DFT results

Q: What does r²SCAN+rVV10 give for Al1 Cu1 Ge1 Te4 [#82] (evaluated at temperature T = 600 K)?
A: The a-axis lattice thermal conductivity of a single 100 nm grain is 1.8 W/(m·K), the κ_L along b in a single 100 nm grain is 1.8 W/(m·K) and the κ_L ∥ c (within one 100 nm grain) is 1.6 W/(m·K).

Q: What does r²SCAN+rVV10 give for C1 La1 [#12]?
A: The CIE L* is 73, the CIELAB a* is -1, the CIE 1976 b* coordinate is 20 and the CIELAB chroma C* is 20.

Q: What does r²SCAN give for Ce1 Li2 Mg1 Se4 [#10]?
A: The average volume per atom is 22 Å3/atom.

Task: estimate the r²SCAN result for Ni1 Ti1 Zr1 [#129].
Answer: CIE L* 77, CIELAB a* 2, CIE 1976 b* coordinate 1 and CIELAB chroma C* 3

Task: estimate the r²SCAN+U+rVV10 result for F6 Ga2 Ti1 [#164].
Answer: electron effective mass 17.00 m_e

Q: What does r²SCAN give for wurtzite AlAs [P63mc] (at 300 K)?
A: The κ_L,a is 86 W/(m·K), the κ_ph ∥ b is 86 W/(m·K) and the c-axis phonon thermal conductivity k_ph is 85 W/(m·K).
In experiments on AlAs (F-43m), the thermal conductivity is 98 W/(m K) (300 K). In experiments on AlAs (sphalerite, F-43m), the thermal conductivity is 84 W/(m K) (300 K).

Task: estimate the PBEsol+D3(BJ) result for β1-Cu₃Al ((111) plane strained biaxially by +2%).
Answer: lowest zone-center optical phonon frequency (negative if imaginary) 158.4 cm^-1

Q: What does r²SCAN give for Pd1 Pt14 V1 [#123]?
A: The ρλ along the worst axis is 7.90 ×10⁻¹⁶ Ω m² and the spin polarization of the current is -12 %.

Q: What does r²SCAN give for spinel Yb₂FeS₄?
A: The centre of gravity of the occupied S 3p states with respect to the Fermi energy is -2.88 eV.

Q: What does r²SCAN give for Ga1 La1 O1 S2 [#29]?
A: The average volume per atom is 20 Å3/atom.

Task: estimate the MACE-MPA-0 (machine-learned potential) result for ordered Cs₁.₅Li₁.₅Bi [#166] (remark: without LO-TO splitting).
Answer: highest optical phonon frequency at Γ 404 cm^-1

Task: estimate the r²SCAN result for RuCuZnGa [Pmmm].
Answer: average volume per atom 13 Å3/atom

Task: estimate the r²SCAN result for Fe3 Pt1 [#139].
Answer: number of electrons in occupied 3d states per Fe atom 6.6, centre of gravity of the occupied Fe 3d states with respect to the Fermi energy -2.99 eV, number of electrons in occupied 5d states per Pt atom 9.0 and centre of gravity of the occupied Pt 5d states with respect to the Fermi energy -4.04 eV

Task: estimate the r²SCAN result for Mg3ZnIn12 [P4/mmm].
Answer: density of electronic states at ε_F 0.35 per eV per atom

Q: What does r²SCAN+rVV10 give for Se [#12]?
A: The elastic constant C44 is 42.3 GPa, the elastic constant C55 is 21.2 GPa, the elastic constant C66 is 10.7 GPa, the elastic constant C15 is 3.1 GPa, the elastic constant C25 is -15.8 GPa and the elastic constant C35 is -10.0 GPa.

Task: estimate the HSE06 result for tetragonal zircon BiVO₄ [#141].
Answer: computed electronic band gap 3.7 eV

Q: What does r²SCAN+rVV10 give for Ag5 Pd1 Te6 [#12]?
A: The ω_p is 4.20 eV, the root-mean-square Fermi velocity is 5.79 ×10⁵ m/s, the interconnect figure of merit ρλ is 17.4 ×10⁻¹⁶ Ω m², the ħω_p,min is 3.32 eV, the largest principal value of ω_p is 4.92 eV and the figure of merit ρλ along the optimal transport axis is 13.4 ×10⁻¹⁶ Ω m².

Q: What does r²SCAN give for Cs2 Ge1 Mg1 O4 [#7]?
A: The ΔE_hull is 0.0 meV atom⁻¹, the E_coh is 4.46 eV atom⁻¹ and the ρ_calc is 4.82 g/cm³.

Q: What does r²SCAN+U give for Ba3Fe2PtO9 [P63mc]?
A: The in-plane (ab) electron effective mass is 1.7 m_e and the m_e*[001] is 33 m_e.

Q: What does HSE06 give for a C substitutional on O in Na1 O4 Pt3 [#223] (sublattice concentration 1/16)?
A: The near-Fermi-level density of states (DOS, window half-width ≈ 0.4 eV) is 0.115 states/eV per atom.

Q: What does r²SCAN give for H1 O1 Rb1 [#36]?
A: The refractive index for light polarized along the a axis is 1.572, the refractive index for polarisation parallel to the b-axis is 1.571 and the n (E ∥ c) is 1.577.

Q: What does r²SCAN+rVV10 give for an atomically thin sheet of ordered In₀.₅Ga₀.₅S₀.₅Te₀.₅ [#164] (2-layer slab)?
A: The computed electronic band gap is 0.4 eV.

Q: What does r²SCAN give for A15 Cr₃Si ((001) plane strained biaxially by -1.2%)?
A: The lowest zone-center optical phonon frequency (negative if imaginary) is 224.9 cm^-1.

Q: What does r²SCAN+SOC give for holes in C₆H₈AgIN₂ [#2]?
A: The S at carrier concentration 1e+18 cm⁻³ and T = 300 K is 628 μV K⁻¹, the S at carrier concentration 1e+19 cm⁻³ and T = 300 K is 429 μV K⁻¹, the S at carrier concentration 1e+20 cm⁻³ and T = 300 K is 228 μV K⁻¹ and the S at carrier concentration 1e+21 cm⁻³ and T = 300 K is 14 μV K⁻¹.

Task: estimate the r²SCAN+rVV10 result for Ce3 Mg1 Rb3 S8 [#166].
Answer: net magnetization 0.1 μB/atom

Task: estimate the r²SCAN result for Cu5 Sn1 [#216].
Answer: C_abs/V of a small sphere in water (400–700 nm) 16 μm²/μm³ and C_abs/V of a small sphere in water (700–1350 nm) 4.8 μm²/μm³

Q: What does r²SCAN+rVV10 give for amorphous Zn75Si17Sn8 oxide (remark: a learned potential made the glass)?
A: The density d is 4.99 g/cm³.

Q: What does HSE06+D3 give for S24 Sn11 Te1 [#148]?
A: The computed band gap in the presence of spin-orbit coupling is 1.68 eV, the ρ_calc is 4.64 g/cm³ and the decomposition energy (negative if stable) is 14 meV atom⁻¹.

Q: What does r²SCAN give for Fe3 Nb2 Pt1 [#194]?
A: The real dielectric function ε_1(633 nm) is -5.5 and the ε″(633 nm) is 27.

Q: What does RPBE give for tetragonal CsPb₂Br₅?
A: The formation enthalpy is -1.2 eV atom⁻¹.

Task: estimate the r²SCAN with HSE06 band edges result for a Fe substitutional on Zn in Au2 F8 Zn1 [#14].
Answer: (0/+) charge transition level above the VBM 2.27 eV and (0/+) charge transition level below the CBM 1.65 eV

Task: estimate the r²SCAN+rVV10 result for In2Se3 [R-3].
Answer: average volume per atom 26 Å3/atom
As measured, In2Se3 (R-3m) has a volume of 27.85 Å³/atom (diffraction).